{"compound": "rhombohedral Ca2Rh3As", "space_group": "R-3m", "method": "PBEsol", "lowest zone-centre optic mode frequency (negative when imaginary) [1/cm]": 96.45, "phonon-limited basal-plane resistivity at 300 K [μΩ-cm]": 37.69, "c-axis ρ_e-ph at 300 K [μΩ-cm]": 24.41, "electron-phonon coupling parameter": 0.412, "mean free path of electrons at 300 K [nm]": 5.855}
{"compound": "B1 zirconium carbide", "system": "-1% uniaxial strain along [111]", "method": "SG4", "lowest zone-centre optic mode frequency (negative when imaginary) [1/cm]": 445.8}
{"compound": "trigonal AgScS2", "space_group": "P3m1", "method": "PBEsol", "lowest zone-centre optic mode frequency (negative when imaginary) [1/cm]": 59.83, "relative permittivity ε_r (electronic contribution, averaged over directions)": 8.906, "average linear thermal expansion coefficient at 300 K [ppm/°C]": 7.765, "linear thermal expansion coefficient perpendicular to the c axis at 300 K [ppm/°C]": -5.790, "c-axis coefficient of thermal expansion (CTE) at 300 K [ppm/°C]": 34.88, "overall Grueneisen parameter (T = 300 K)": 0.975}
{"compound": "cubic Ta2NbIr", "space_group": "Fm-3m", "method": "PBEsol", "lowest zone-centre optic mode frequency (negative when imaginary) [1/cm]": 145.6}
{"compound": "rhombohedral ordered Hg0.5Zn0.5Se0.5Te0.5", "space_group": "R3m", "method": "r²SCAN", "lowest zone-centre optic mode frequency (negative when imaginary) [1/cm]": 25.96}
{"compound": "orthorhombic NbRh5", "space_group": "Cmmm", "method": "HSE06", "lowest zone-centre optic mode frequency (negative when imaginary) [1/cm]": 148.7}
{"compound": "tetragonal Ru6AlSi", "space_group": "P4/mmm", "method": "PBEsol", "lowest zone-centre optic mode frequency (negative when imaginary) [1/cm]": -55.03}
{"compound": "tetragonal RuIn3", "space_group": "P42/mnm", "method": "r²SCAN", "lowest zone-centre optic mode frequency (negative when imaginary) [1/cm]": 48.38, "average lattice thermal conductivity at 300 K [W m-1 K-1]": 3.974, "lattice contribution to the thermal conductivity normal to the c axis at 300 K [W m-1 K-1]": 4.204, "κ_L along the c axis at 300 K [W m-1 K-1]": 3.514, "average κ_L at 300 K (isotopically pure) [W m-1 K-1]": 3.987, "expt.": "thermal conductivity = 5.5 W/(m K) (300 K, less the electrons' part, lattice part), thermal conductivity = 2 W/(m K) (polycrystal, 290 K, steady state)"}
{"compound": "CuAl", "space_group": "P4/mmm", "method": "PBEsol", "lowest zone-centre optic mode frequency (negative when imaginary) [1/cm]": 236.0}
{"compound": "monoclinic GaBrI2", "space_group": "Cm", "system": "on the lattice of AlBrI2", "method": "rVV10", "lowest zone-centre optic mode frequency (negative when imaginary) [1/cm]": 33.20}
{"compound": "tetragonal Cs2PoBrCl5", "space_group": "I4mm", "system": "+1% biaxial strain in the (100) plane", "method": "PBEsol", "lowest zone-centre optic mode frequency (negative when imaginary) [1/cm]": 23.31, "relative permittivity ε_r (electronic contribution, averaged over directions)": 3.353, "mean long-wavelength refractive index": 1.831}
{"compound": "tetragonal Ba2IrO4", "space_group": "I4/mmm", "system": "-1.5% uniaxial strain along [110]", "method": "HSE06", "lowest zone-centre optic mode frequency (negative when imaginary) [1/cm]": 91.63}
{"compound": "monoclinic Cu5Au", "space_group": "C2/m", "method": "PBEsol", "lowest zone-centre optic mode frequency (negative when imaginary) [1/cm]": 93.04}
{"compound": "triclinic ordered WSe1.25S0.25Te0.5", "space_group": "P1", "method": "rVV10", "lowest zone-centre optic mode frequency (negative when imaginary) [1/cm]": 81.20}
{"compound": "orthorhombic WSi2 (tungsten disilicide)", "space_group": "Fddd", "method": "HSE06", "lowest zone-centre optic mode frequency (negative when imaginary) [1/cm]": 175.5}
{"compound": "rhombohedral TeSeO6", "space_group": "R-3", "system": "-1.2% uniaxial strain along [0001]", "method": "r²SCAN", "lowest zone-centre optic mode frequency (negative when imaginary) [1/cm]": 236.0, "relative permittivity ε_r (electronic contribution, averaged over directions)": 5.308, "mean long-wavelength refractive index": 2.304}
{"compound": "trigonal ordered Mg0.5Zn0.5O", "space_group": "P-3m1", "system": "at 20 GPa", "method": "PBEsol", "lowest zone-centre optic mode frequency (negative when imaginary) [1/cm]": 98.89, "average lattice thermal conductivity at 300 K [W m-1 K-1]": 13.70, "lattice contribution to the thermal conductivity normal to the c axis at 300 K [W m-1 K-1]": 15.42, "κ_L along the c axis at 300 K [W m-1 K-1]": 10.28, "average κ_L at 300 K (isotopically pure) [W m-1 K-1]": 14.26}
{"compound": "rhombohedral ordered In0.75Ga0.25Se", "space_group": "R3m", "system": "+3% biaxial strain in the (0001) plane", "method": "r2SCAN+D3(BJ)", "lowest zone-centre optic mode frequency (negative when imaginary) [1/cm]": 18.89}
{"compound": "rhombohedral LaH2Br", "space_group": "R-3m", "system": "at 6 GPa", "method": "r2SCAN+D3(BJ)", "lowest zone-centre optic mode frequency (negative when imaginary) [1/cm]": 52.74}
{"compound": "trigonal ZrTi2Se6", "space_group": "P-3m1", "system": "-3.6% uniaxial strain along [1-100]", "method": "r2SCAN+D3(BJ)", "lowest zone-centre optic mode frequency (negative when imaginary) [1/cm]": 23.56}
{"compound": "cubic Nb3Zn", "space_group": "Pm-3m", "system": "on the lattice of Zr3Zn", "method": "PBEsol", "lowest zone-centre optic mode frequency (negative when imaginary) [1/cm]": 127.5}
{"compound": "Ta8GaP3", "space_group": "P422", "method": "SevenNet-l3i5 (machine-learned potential)", "lowest zone-centre optic mode frequency (negative when imaginary) [1/cm]": 60.33}
{"compound": "trigonal Ta2VSiC4", "space_group": "P3m1", "method": "HSE06", "lowest zone-centre optic mode frequency (negative when imaginary) [1/cm]": 73.67}
{"compound": "rhombohedral ZnSiAs2 (zinc silicon arsenide)", "space_group": "R3m", "system": "+2% biaxial strain in the (11-20) plane", "method": "optB88-vdW", "lowest zone-centre optic mode frequency (negative when imaginary) [1/cm]": 56.87}